Simulation summary

Formula, Symmetry, System, expt., Method, Result
trigonal Ag2SrBaSb2, "P-3m1, No. 164", -, -, r²SCAN, lowest optical phonon at the zone centre (negative if imaginary) 51.83 cm⁻¹; mean linear thermal expansion coefficient at 300 K 14.62 10⁻⁶/K; thermal expansion coefficient across the c axis at 300 K 14.42 10⁻⁶/K; thermal expansion coefficient along the c axis at 300 K 15.03 10⁻⁶/K; mean Grüneisen parameter at 300 K 1.381; heat capacity at constant pressure at 300 K 149.46 J/(mol K)
Heusler AlRu2Ti, -, -, -, PBEsol+DMFT, electronic heat capacity coefficient γ 9.828 mJ/(mol K²)
RhAl, R-3m, -, -, PBEsol+DMFT, electronic heat capacity coefficient γ 1.180 mJ/(mol K²)
verneite (Al2Ca3Na2F14), -, -, -, r²SCAN, vibrational entropy (50 K) 29 J/(mol K); vibrational entropy (100 K) 118 J/(mol K); vibrational entropy (200 K) 309 J/(mol K); vibrational entropy (298 K) 468 J/(mol K); vibrational entropy (600 K) 796 J/(mol K); vibrational entropy (1000 K) 1056 J/(mol K)
cubic Sr4ON2, "Fd-3m, No. 227", -, -, "PET-MAD, harmonic, on a structure that the potential relaxed and DFT didn't", ratio of the lowest phonon gap's upper edge to its lower (1 if there is no gap) by a learned potential 1.04; zero-point energy by a learned potential 38.8 meV per atom; vibrational entropy at 298 K by a learned potential 207.9 J/(mol K)
monoclinic IrLa6S5, "C2/m, No. 12", -, -, r2SCAN+rVV10, energy above hull 10 meV/atom; cohesive energy 6.20 eV/atom; states at Fermi level 0.61 per eV per atom; unenhanced Sommerfeld coefficient 17.4 mJ/(mol K²); density 6.39 g/cm³; formation energy with spin-orbit coupling -2.165 eV/atom
monoclinic hexaindium heptasulfide (In6S7), "P21/m, No. 11", -, -, r²SCAN, isochoric heat capacity (50 K) 109 J/(mol K); isochoric heat capacity (100 K) 204 J/(mol K); isochoric heat capacity (200 K) 281 J/(mol K); isochoric heat capacity (298 K) 303 J/(mol K); isochoric heat capacity (600 K) 318 J/(mol K); isochoric heat capacity (1000 K) 322 J/(mol K)
hexagonal-diamond Ge, P63/mmc, -, "Ge (Fd-3m): linear thermal expansion coefficient 5.8 10⁻⁶/K (300 K), Grüneisen parameter 0.76 (high-temperature value, thermal expansion), standard entropy 31.09 J/(mol K) (298.15 K, evaluated compilation); Ge (diamond, Fd-3m): heat capacity 23.4 J/(mol K) (298 K)", PBEsol, mean linear thermal expansion coefficient at 300 K 5.081 10⁻⁶/K; mean Grüneisen parameter at 300 K 0.618; heat capacity at constant pressure at 300 K 23.17 J/(mol K); entropy at 298.15 K 32.66 J/(mol K)
Nb2VFe3, R-3m, -, -, r²SCAN, energy above hull 0.0 meV/atom; cohesive energy 5.34 eV/atom; states at Fermi level 0.62 per eV per atom; unenhanced Sommerfeld coefficient 8.70 mJ/(mol K²); density 8.07 g/cm³
Zr3CTe, Cmcm, -, -, r²SCAN, energy above hull 0.0 meV/atom; cohesive energy 6.29 eV/atom; states at Fermi level 0.29 per eV per atom; unenhanced Sommerfeld coefficient 3.40 mJ/(mol K²); density 7.28 g/cm³; formation energy with spin-orbit coupling -0.896 eV/atom
Ca3Ag8Au, R3m, -, -, r²SCAN, energy above hull 70 meV/atom; cohesive energy 2.96 eV/atom; states at Fermi level 0.39 per eV per atom; unenhanced Sommerfeld coefficient 11.2 mJ/(mol K²); density 7.83 g/cm³; formation energy with spin-orbit coupling -0.238 eV/atom
tetragonal Pd2PbO4, "I41/a, No. 88", -, -, r²SCAN, energy above hull 1 meV/atom; cohesive energy 4.00 eV/atom; states at Fermi level 0.45 per eV per atom; unenhanced Sommerfeld coefficient 7.49 mJ/(mol K²); density 9.40 g/cm³; formation energy with spin-orbit coupling -0.761 eV/atom
orthorhombic PtRu, "Pmma, No. 51", -, -, PBEsol+DMFT, electronic heat capacity coefficient γ 8.674 mJ/(mol K²)
monoclinic BiSnLa4Se2, "P2/m, No. 10", -, -, r2SCAN+rVV10, energy above hull 24 meV/atom; cohesive energy 5.23 eV/atom; states at Fermi level 0.32 per eV per atom; unenhanced Sommerfeld coefficient 6.00 mJ/(mol K²); density 6.73 g/cm³; formation energy with spin-orbit coupling -1.685 eV/atom
tetragonal Ni12Mn3Zr, "P4/mmm, No. 123", -, -, r²SCAN, energy above hull 28 meV/atom; cohesive energy 4.69 eV/atom; states at Fermi level 0.44 per eV per atom; unenhanced Sommerfeld coefficient 16.5 mJ/(mol K²); density 8.59 g/cm³
orthorhombic V3GeC, "Cmcm, No. 63", -, -, r²SCAN, volume at 300 K 12.02 Å³/atom; density at 300 K 6.56 g/cm³; static bulk modulus 205 GPa; bulk modulus at 0 K 200 GPa; bulk modulus at 300 K 195 GPa; heat capacity at constant pressure at 300 K 105.0 J/(mol K)
TbBi2O4I, P4/mmm, -, -, r²SCAN, isochoric heat capacity (50 K) 56.0 J/(mol K); isochoric heat capacity (100 K) 99.2 J/(mol K); isochoric heat capacity (200 K) 149.6 J/(mol K); isochoric heat capacity (298 K) 172.0 J/(mol K); isochoric heat capacity (600 K) 192.0 J/(mol K); isochoric heat capacity (1000 K) 196.8 J/(mol K)
monoclinic InPdSr, "C2/m, No. 12", -, -, r²SCAN, energy above hull 26 meV/atom; cohesive energy 3.46 eV/atom; states at Fermi level 0.47 per eV per atom; unenhanced Sommerfeld coefficient 3.30 mJ/(mol K²); density 6.42 g/cm³
monoclinic Zn3Rh2Sr2, "C2/m, No. 12", -, -, r²SCAN, energy above hull 2 meV/atom; cohesive energy 3.12 eV/atom; states at Fermi level 0.44 per eV per atom; unenhanced Sommerfeld coefficient 7.21 mJ/(mol K²); density 6.49 g/cm³
tetragonal ZrY2As3, "I4/mmm, No. 139", -, -, r²SCAN, energy above hull 42 meV/atom; cohesive energy 5.37 eV/atom; states at Fermi level 0.28 per eV per atom; unenhanced Sommerfeld coefficient 3.90 mJ/(mol K²); density 5.94 g/cm³
perovskite PdCaH3, -, -, -, r²SCAN, energy above hull 0.0 meV/atom; cohesive energy 3.21 eV/atom; states at Fermi level 0.12 per eV per atom; unenhanced Sommerfeld coefficient 1.45 mJ/(mol K²); density 4.90 g/cm³
KCuScSe3, P21/m, -, -, r2SCAN+rVV10, energy above hull 30 meV/atom; cohesive energy 4.19 eV/atom; states at Fermi level 0.45 per eV per atom; unenhanced Sommerfeld coefficient 6.30 mJ/(mol K²); density 4.31 g/cm³
hexagonal Ti4GeC2Bi, "P-6m2, No. 187", -, -, r²SCAN, energy above hull 85 meV/atom; cohesive energy 5.73 eV/atom; states at Fermi level 0.55 per eV per atom; unenhanced Sommerfeld coefficient 10.40 mJ/(mol K²); density 7.06 g/cm³; formation energy with spin-orbit coupling -0.707 eV/atom
monoclinic CuLa4O7, "C2/m, No. 12", at 10 gigapascals, -, PBEsol+DMFT, electronic heat capacity coefficient γ 2.42 mJ/(mol K²)